Task: estimate the diffusion Monte Carlo on cohesion (with LDA's fixed nodes) result for Sr4As2O (I4/mmm).
Answer: DMC atomization energy per atom 4.00 eV/atom

Task: estimate the PET-OMAD-S (machine-learned potential) result for B4AsPSb2 (R3m) (2 + 2 superlattice).
Answer: average volume per atom 15 Å³/atom

Task: estimate the MACE-MPA-0+D3(BJ) (machine-learned potential) result for Mg3AsP (Cmme) (1 + 1 superlattice).
Answer: average volume per atom 22 Å³/atom

Task: estimate the DFT-PBEsol result for KRh2P2 (I4/mmm) (remark: without LO-TO splitting).
Answer: highest phonon wavenumber at q = 0 (without LO–TO splitting) 391 cm⁻¹

Q: What does DD-r2SCANH give for LiSi2N3 (Cmc2_1)?
A: The smallest vertical gap relative to the band gap E_g, both from DD-r2SCANH is 0.50 eV.

Task: estimate the DFT (r2SCAN) result for Y3RhAu (R3).
Answer: heat of formation -0.7 eV/atom

Task: estimate the DFT (r2SCAN) result for K2AlF5 (P4/mmm).
Answer: heat of formation -3.5 eV/atom

Q: What does DFT-PBE give for KRu2P2 (I4/mmm)?
A: The calculated density is 4.87 g/cm3, the E_coh per atom is 4.91 eV/atom and the density of states at the Fermi level is 0.47 per eV per atom.

Q: What does GLLB-SC give for ilmenite-type MgGeO3 (R-3)?
A: The harmonic average of the effective mass of holes over crystal directions is 2.142 m_0.

Task: estimate the DFT (r2SCAN) result for Ru2SeS3 (P2_1).
Answer: average volume per atom 16 Å³/atom

Q: What does DFT (LDA) give for rutile stannic oxide (+0.75% biaxial strain in the (001) plane)?
A: The average volume per atom is 12 Å³/atom.
Experimentally, unstrained SnO2 (P42/mnm) has a volume of 11.92 Å³/atom (diffraction).

Task: estimate the DFT-PBEsol result for ZrMoN2 (P-6m2).
Answer: wavenumber of the lowest-lying optical phonon at the Brillouin zone centre (negative if imaginary) 134.3 cm⁻¹, phonon-induced electrical resistivity parallel to the basal plane at room temperature 72.81 μΩ-cm, phonon resistivity ρ_ph parallel to c at room temperature 95.97 μΩ-cm, e-ph coupling constant 0.828 and electronic mean free path at room temperature 1.988 nm

Task: estimate the DFT (r2SCAN) result for RuGaAl (P4/nmm).
Answer: heat of formation -0.6 eV/atom

Q: What does hybrid DFT (HSE06) give for cubic perovskite cesium cadmium fluoride (Pm-3m)?
A: The computed bandgap energy is 5.4 eV.

Task: estimate the DFT (LDA) result for NbTiN2 (P4/nmm) (on the lattice of HfTiN2).
Answer: D(E) averaged from about 0.2 eV below to about 0.2 eV above E_F 0.472 states/eV per atom

Q: What does DFT (r2SCAN) give for IrRhAl2 (P4/mmm) (1 + 1 superlattice)?
A: The phonon-induced electrical resistivity parallel to the basal plane at room temperature is 5.434 μΩ-cm, the phonon resistivity ρ_ph parallel to c at room temperature is 5.739 μΩ-cm, the e-ph coupling constant is 0.165 and the electronic mean free path at room temperature is 59.88 nm.